compound, symmetry, case, experimental value, method, average volume per atom [A^3/atom]
MnMoCl6, P1, -, -, r2SCAN+U+rVV10, 24.5
1T-VTe2, P-3m1, -, VTe2 (C2/m): volume 24.47 Å³/atom (diffraction), PBEsol, 23.9
monoclinic gallium titanium oxide (Ga2Ti7O6), C2/m, -, -, r2SCAN+rVV10, 11.7
rhombohedral ordered Zr0.5Ti0.5Co2, R-3m, -, -, PBE, 12.9
orthorhombic Tc2BH, Cmcm, -, -, r²SCAN, 9.0
wurtzite aluminum nitride, -, [1-100] axis strained uniaxially by -1.5%, unstrained AlN (P63mc): volume 10.43 Å³/atom (diffraction), PET-MAD-S 1.6 (machine-learned potential), 10.3
rhombohedral PdSbPo, R3, -, -, r2SCAN+rVV10, 24.9
hexagonal cesium cobalt iodide (Cs3CoI5), P63mc, -, Cs3CoI5 (Pnma): volume 47.30 Å³/atom (diffraction), PBE, 59.0
cubic intermetallic Sc2RuCu, Fm-3m, -, -, r²SCAN, 16.5
rorisite (calcium chloride fluoride), -, -, volume 17.23 Å³/atom (diffraction), rev-vdW-DF2, 17.0
orthorhombic lithium copper bromide (LiCu4Br5), Imm2, -, -, r²SCAN, 23.0
BN, F-43m, -1% biaxial strain in the (111) plane, unstrained BN (F-43m): volume 5.91 Å³/atom (diffraction), non-SCC DFTB (tight binding), 6.2
rhombohedral lead zirconium tin oxide (Pb2ZrSnO6), R3, -, -, r2SCANh, 14.0
orthorhombic yttrium iridium carbide (Y2Ir2C), Pmmm, -, -, r2SCAN+rVV10, 17.9
tetragonal intermetallic Li2ScCuAl4, P4/mmm, -, -, PBE, 15.9
zincblende aluminum arsenide, F-43m, [110] axis strained uniaxially by +1.5%, unstrained AlAs (F-43m): volume 22.67 Å³/atom (diffraction), GFN1-xTB (tight binding), 21.8
tetragonal yttrium scandium cobalt silicide (YScCo4Si4), P4/mmm, -, -, r²SCAN, 13.9
trigonal lithium yttrium copper phosphide (LiYCu2P2), P-3m1, -, -, r²SCAN, 15.0
hexagonal intermetallic MgZnGa, P63mc, -, -, PBEsol, 17.3
rhombohedral intermetallic BaSrRh3Au, R3m, -, -, r²SCAN, 20.4
TiHfCN, P3m1, -, -, PET-MAD-S 1.6 (machine-learned potential), 11.0
rhombohedral La2PaPO4, R-3m, -, -, r²SCAN, 17.3
rutile ZnF2, P42/mnm, -, volume 11.55 Å³/atom (diffraction), PBE, 12.2
hexagonal CsNbPo3, P63/mmc, -, -, r2SCAN+rVV10, 37.2